Computed values

Compound & Symmetry & Case & observed & Functional & Remark & Result \\
\hline
Ba7Sb4O & C2/m & - & - & r2SCAN+rVV10 & - & bulk modulus 25 GPa \\
Ti4Cd2O & C2/m & - & - & r2SCAN & - & density 6.37 g/cm³; energy above competing phases 97 meV/atom; cohesive energy 4.18 eV/atom; states at Fermi level 0.62 per eV per atom \\
1T-PtSe2 & P-3m1 & - & - & rev-vdW-DF2 & - & density of states within about 0.4 eV of the Fermi level 0.284 states/eV per atom \\
MgAgAs-type LuPtSb & - & 121Sb Mössbauer effect & - & r2SCAN & - & isomer shift against InSb (Sb) 1.78 mm/s; quadrupole coupling (Sb) 0.00 mm/s \\
MgTa4O11 & C2 & - & - & r2SCAN & - & volume 11.7 Å³ per atom \\
ZnNiPtO4 & Imma & - & - & r2SCAN+U & - & elastic constant (C44) 73.7 GPa; elastic constant (C55) 59.5 GPa; elastic constant (C66) 47.4 GPa \\
C4H10BClN2O & P-1 & - & - & r2SCAN+rVV10 & - & electron density of states mass 2.0 m_e; effective density of conduction states at 300 K 7.3e+19 per cm³; distance to the next conduction band 0.14 eV; hole mass 32 m_e; hole density of states mass 16 m_e; effective density of valence states at 300 K 1.7e+21 per cm³ \\
PbCl2-type BaI2(110) surface & - & - & - & r2SCAN+rVV10 & - & surface energy 0.33 J/m² \\
Tl2PdCl4 & P4/mmm & - & - & r2SCAN+rVV10 & - & mean phonon frequency (Tl) 44 cm-1; mean phonon frequency (Pd) 149 cm-1; mean phonon frequency (Cl) 170 cm-1 \\
Ba2MgPd3Sb4 & P-4m2 & - & - & HSE06 & - & calculated band gap 0.00 eV \\
CoPt3Al4 & R3 & at 6 GPa & - & PET-OMat-S (machine-learned potential) & - & lowest optical phonon at the zone centre (negative if imaginary) 99.33 cm⁻¹ \\
Gd3Mg2Au3Al & Amm2 & - & - & r2SCAN & - & states at Fermi level with spin-orbit coupling 0.60 per eV per atom \\
a-Y0.8Ta0.2O1.7 on a 4H-SiC substrate & - & - & - & r2SCAN & a learned potential made the glass & insulator density 5.761 g/cm³; insulator's optical permittivity 3.906 \\
BaSr3F8 & Pm-3m & antisite strontium on the barium sublattice (SrBa), in the growth that favours it most & - & r2SCAN with HSE06 band edges & Its formation energy is below zero at every Fermi level, so either the crystal takes up this defect in bulk, or a competing phase that would limit it isn't listed & formation energy with Fermi level at valence band top (charge +1) -2.08 eV; formation energy with Fermi level at valence band top (charge 0) -0.31 eV \\
YbPb3 & Pm-3m & - & - & r2SCAN & - & electrons per atom (filled shells, Yb 5d) 1.8; band centre from the Fermi level (filled shells, Yb 5d) -4.23 eV; electrons per atom (filled shells, Yb 4f) 13.8; band centre from the Fermi level (filled shells, Yb 4f) -0.64 eV; electrons per atom (filled shells, Pb 6s) 1.6; band centre from the Fermi level (filled shells, Pb 6s) -8.55 eV \\
Ce4SnSe3 & I4/mmm & - & - & r2SCAN+rVV10 & - & magnetic moment 0.00 μB per atom \\
amorphous Ni62Zr25Si13 & - & - & - & r2SCAN & a learned potential made the glass & density 7.713 g/cm³; formation energy -0.449 eV/atom \\
CaBiTeO6 & P-31c & - & - & r2SCAN & - & energy above hull 97 meV/atom; cohesive energy 4.23 eV/atom; density 6.08 g/cm³; formation energy with spin-orbit coupling -1.536 eV/atom \\
ScPd6Al5 & Cmmm & - & - & r2SCAN & - & mean Bader basin volume (Sc) 9.7 Å³; mean Bader basin volume (Pd) 21.8 Å³; mean Bader basin volume (Al) 7.5 Å³ \\
Co3AuN & Pm-3m & - & - & r2SCAN & - & bulk modulus 212 GPa \\
MnP-type WP & - & -0.75% uniaxial strain along [010] & WP (MnP-type orthorhombic, Pnma): a = 5.722, b = 3.243, c = 6.211 Å (300 K, Pnma setting, powder X-ray diffraction, on the paper's own axes); unstrained WP (Pnma): density 12.4 g/cm³ & r2SCAN & - & lattice constant a 5.747 Å; lattice constant b 3.245 Å; lattice constant c 6.218 Å; density 12.30 g/cm³; mean distance to the nearest neighbour 2.463 Å; shortest distance from W to its first shell of neighbours 2.463 Å \\
Sc5Pb3 & P63/mcm & - & - & r2SCAN & - & unscreened plasma energy of free electrons 1.55 eV; least unscreened plasma energy over polarisations 1.50 eV; lowest plasmon 13.94 eV; sunlight absorbed by an opaque piece 50 %; daylight through a 10 nm film 26 %; width of hyperbolic range 0.00 eV \\
K2Te3 & Pnma & nitrogen atom occupying a tellurium lattice site (NTe), site 4c at 0.02 0.25 0.7, in the growth that favours it most & - & r2SCAN+rVV10 with HSE06 band edges & - & formation energy with Fermi level in mid gap 4.08 eV \\
NaTlI2 & R-3m & - & - & r2SCAN+rVV10 & - & volume 37.3 Å³ per atom \\